First-principles data

LiGe<sub>2</sub>N<sub>3</sub> [Cmc2<sub>1</sub>, #36] by Boltzmann equation in r2SCAN → coherence fraction κ<sub>C</sub>/(κ<sub>P</sub> + κ<sub>C</sub>) at 300 K from r2SCAN BTE calculations 0.00 %, κ<sub>L</sub>,max/κ<sub>L</sub>,min at 300 K (r2SCAN, BTE) 1.47, minimum over directions of the lattice thermal conductivity κ<sub>l</sub> at 300 K from r2SCAN Boltzmann transport 42.07 W/(m·K), ⟨Γ/ω⟩ (phonon BTE, r2SCAN, 300 K) 0.40 %, mean phonon thermal conductivity at 300 K calculated with the r2SCAN functional 52.5 W/(m·K)
InY<sub>3</sub>O<sub>6</sub> [Pnnm, #58] by Boltzmann equation in r2SCAN → coherence fraction κ<sub>C</sub>/(κ<sub>P</sub> + κ<sub>C</sub>) at 300 K from r2SCAN BTE calculations 18.37 %, κ<sub>L</sub>,max/κ<sub>L</sub>,min at 300 K (r2SCAN, BTE) 3.64, lowest directional κ<sub>L</sub> at 300 K (r2SCAN) 1.99 W/(m·K), ⟨Γ/ω⟩ (phonon BTE, r2SCAN, 300 K) 2.60 %, Tr(κ<sub>L</sub>)/3 at 300 K from DFT (r2SCAN) and the Boltzmann transport equation 3.86 W/(m·K)
CdMg<sub>2</sub>TeSe<sub>2</sub> [Cmc2<sub>1</sub>, #36] by Boltzmann equation in r2SCAN+rVV10 → coherence fraction κ<sub>C</sub>/(κ<sub>P</sub> + κ<sub>C</sub>) at 300 K from r2SCAN BTE calculations 2.10 %, κ<sub>L</sub>,max/κ<sub>L</sub>,min at 300 K (r2SCAN, BTE) 1.29, minimum over directions of the lattice thermal conductivity κ<sub>l</sub> at 300 K from r2SCAN Boltzmann transport 3.89 W/(m·K), ⟨Γ/ω⟩ (phonon BTE, r2SCAN, 300 K) 1.21 %, Tr(κ<sub>L</sub>)/3 at 300 K from DFT (r2SCAN) and the Boltzmann transport equation 4.40 W/(m·K)
SrGe<sub>4</sub>O<sub>9</sub> [C2, #5] by Boltzmann equation in r2SCAN → coherence fraction κ<sub>C</sub>/(κ<sub>P</sub> + κ<sub>C</sub>) at 300 K from r2SCAN BTE calculations 6.81 %, κ<sub>L</sub>,max/κ<sub>L</sub>,min at 300 K (r2SCAN, BTE) 2.09, minimum over directions of the lattice thermal conductivity κ<sub>l</sub> at 300 K from r2SCAN Boltzmann transport 3.72 W/(m·K), ⟨Γ/ω⟩ (phonon BTE, r2SCAN, 300 K) 1.57 %, mean phonon thermal conductivity at 300 K calculated with the r2SCAN functional 5.31 W/(m·K)
SnCoNb [F-43m, #216] by Boltzmann equation in r2SCAN → coherence fraction κ<sub>C</sub>/(κ<sub>P</sub> + κ<sub>C</sub>) at 300 K from r2SCAN BTE calculations 0.53 %, κ<sub>L</sub>,max/κ<sub>L</sub>,min at 300 K (r2SCAN, BTE) 1.00, minimum over directions of the lattice thermal conductivity κ<sub>l</sub> at 300 K from r2SCAN Boltzmann transport 22.62 W/(m·K), ⟨Γ/ω⟩ (phonon BTE, r2SCAN, 300 K) 0.57 %, mean phonon thermal conductivity at 300 K calculated with the r2SCAN functional 22.62 W/(m·K) [experiment: thermal conductivity 9.8 W/(m K) (polycrystal, 323 K, less the electrons' part, laser flash)]
alpha-WSnO<sub>4</sub> by Boltzmann equation in r2SCAN → coherence fraction κ<sub>C</sub>/(κ<sub>P</sub> + κ<sub>C</sub>) at 300 K from r2SCAN BTE calculations 33.33 %, κ<sub>L</sub>,max/κ<sub>L</sub>,min at 300 K (r2SCAN, BTE) 1.17, minimum over directions of the lattice thermal conductivity κ<sub>l</sub> at 300 K from r2SCAN Boltzmann transport 1.62 W/(m·K), ⟨Γ/ω⟩ (phonon BTE, r2SCAN, 300 K) 6.81 %, Tr(κ<sub>L</sub>)/3 at 300 K from DFT (r2SCAN) and the Boltzmann transport equation 1.72 W/(m·K)
Ga<sub>2</sub>Te<sub>3</sub> [Cc, #9] by Boltzmann equation in r2SCAN → coherence fraction κ<sub>C</sub>/(κ<sub>P</sub> + κ<sub>C</sub>) at 300 K from r2SCAN BTE calculations 1.80 %, κ<sub>L</sub>,max/κ<sub>L</sub>,min at 300 K (r2SCAN, BTE) 1.42, minimum over directions of the lattice thermal conductivity κ<sub>l</sub> at 300 K from r2SCAN Boltzmann transport 2.68 W/(m·K), ⟨Γ/ω⟩ (phonon BTE, r2SCAN, 300 K) 1.10 %, Tr(κ<sub>L</sub>)/3 at 300 K from DFT (r2SCAN) and the Boltzmann transport equation 3.26 W/(m·K), isotropically averaged lattice contribution to the thermal conductivity for a crystallite size of 20 nm at 300 K (DFT, r2SCAN) 1.01 W/(m·K) [experiment: Ga2Te3 (defect zinc blende, F-43m): thermal conductivity 0.469 W/(m K) (lattice part)]
delta′-SrSiO<sub>3</sub> [P2<sub>1</sub>/c, #14] by Boltzmann equation in r2SCAN → coherence fraction κ<sub>C</sub>/(κ<sub>P</sub> + κ<sub>C</sub>) at 300 K from r2SCAN BTE calculations 18.17 %, ratio of the largest to the smallest principal lattice thermal conductivity at 300 K calculated with r2SCAN 1.32, lowest directional κ<sub>L</sub> at 300 K (r2SCAN) 1.90 W/(m·K), r2SCAN average phonon linewidth-to-frequency ratio at 300 K 2.4 %, Tr(κ<sub>L</sub>)/3 at 300 K from DFT (r2SCAN) and the Boltzmann transport equation 2.21 W/(m·K)
Th<sub>2</sub>N<sub>2</sub>Se [P-3m1, #164] by Boltzmann equation in r2SCAN → coherence fraction κ<sub>C</sub>/(κ<sub>P</sub> + κ<sub>C</sub>) at 300 K from r2SCAN BTE calculations 0.00 %, κ<sub>L</sub>,max/κ<sub>L</sub>,min at 300 K (r2SCAN, BTE) 2.40, minimum over directions of the lattice thermal conductivity κ<sub>l</sub> at 300 K from r2SCAN Boltzmann transport 7.94 W/(m·K), r2SCAN average phonon linewidth-to-frequency ratio at 300 K 0.7 %, mean phonon thermal conductivity at 300 K calculated with the r2SCAN functional 15.36 W/(m·K)
Sr2Ga2O5 [Pbca] by Boltzmann equation in r2SCAN → coherence fraction κ<sub>C</sub>/(κ<sub>P</sub> + κ<sub>C</sub>) at 300 K from r2SCAN BTE calculations 24.35 %, ⟨Γ/ω⟩ (phonon BTE, r2SCAN, 300 K) 3.19 %
In2AlP3 [I-4m2] by Boltzmann equation in r2SCAN+rVV10 → coherence fraction κ<sub>C</sub>/(κ<sub>P</sub> + κ<sub>C</sub>) at 300 K from r2SCAN BTE calculations 0.24 %, κ<sub>L</sub>,max/κ<sub>L</sub>,min at 300 K (r2SCAN, BTE) 1.48, minimum over directions of the lattice thermal conductivity κ<sub>l</sub> at 300 K from r2SCAN Boltzmann transport 26.10 W/(m·K), average frequency-normalised phonon broadening at 300 K from r2SCAN including dispersion interactions 0.5 %, Tr(κ<sub>L</sub>)/3 at 300 K from DFT (r2SCAN) and the Boltzmann transport equation 34.41 W/(m·K)
Zn2AlTaN4 [Pna21] by Boltzmann equation in r2SCAN → coherence fraction κ<sub>C</sub>/(κ<sub>P</sub> + κ<sub>C</sub>) at 300 K from r2SCAN BTE calculations 0.63 %, κ<sub>L</sub>,max/κ<sub>L</sub>,min at 300 K (r2SCAN, BTE) 1.19, minimum over directions of the lattice thermal conductivity κ<sub>l</sub> at 300 K from r2SCAN Boltzmann transport 33.95 W/(m·K), ⟨Γ/ω⟩ (phonon BTE, r2SCAN, 300 K) 0.93 %, mean phonon thermal conductivity at 300 K calculated with the r2SCAN functional 37.5 W/(m·K)
ordered AgIn<sub>0.5</sub>Al<sub>0.5</sub>Se<sub>2</sub> [I-4, #82] by Boltzmann equation in r2SCAN+rVV10 → coherence fraction κ<sub>C</sub>/(κ<sub>P</sub> + κ<sub>C</sub>) at 300 K from r2SCAN BTE calculations 23.78 %, κ<sub>L</sub>,max/κ<sub>L</sub>,min at 300 K (r2SCAN, BTE) 1.23, minimum over directions of the lattice thermal conductivity κ<sub>l</sub> at 300 K from r2SCAN Boltzmann transport 0.44 W/(m·K), ⟨Γ/ω⟩ (phonon BTE, r2SCAN, 300 K) 6.05 %, average κ<sub>lat</sub> (r2SCAN+vdW, 300 K) 0.505 W/(m·K)
Na3HTe [P63/mmc] by Boltzmann equation in r2SCAN → coherence fraction κ<sub>C</sub>/(κ<sub>P</sub> + κ<sub>C</sub>) at 300 K from r2SCAN BTE calculations 18.00 %, κ<sub>L</sub>,max/κ<sub>L</sub>,min at 300 K (r2SCAN, BTE) 1.59, minimum over directions of the lattice thermal conductivity κ<sub>l</sub> at 300 K from r2SCAN Boltzmann transport 1.05 W/(m·K), ⟨Γ/ω⟩ (phonon BTE, r2SCAN, 300 K) 4.90 %, Tr(κ<sub>L</sub>)/3 at 300 K from DFT (r2SCAN) and the Boltzmann transport equation 1.25 W/(m·K)
ordered InSb<sub>0.25</sub>P<sub>0.75</sub> [Amm2, #38] by Boltzmann equation in r2SCAN+rVV10 → coherence fraction κ<sub>C</sub>/(κ<sub>P</sub> + κ<sub>C</sub>) at 300 K from r2SCAN BTE calculations 0.30 %, ⟨Γ/ω⟩ (phonon BTE, r2SCAN, 300 K) 0.61 %
ZrMgO<sub>3</sub> [R3c, #161] by Boltzmann equation in r2SCAN → coherence fraction κ<sub>C</sub>/(κ<sub>P</sub> + κ<sub>C</sub>) at 300 K from r2SCAN BTE calculations 3.54 %, κ<sub>L</sub>,max/κ<sub>L</sub>,min at 300 K (r2SCAN, BTE) 1.10, lowest directional κ<sub>L</sub> at 300 K (r2SCAN) 10.26 W/(m·K), ⟨Γ/ω⟩ (phonon BTE, r2SCAN, 300 K) 1.51 %, Tr(κ<sub>L</sub>)/3 at 300 K from DFT (r2SCAN) and the Boltzmann transport equation 10.59 W/(m·K)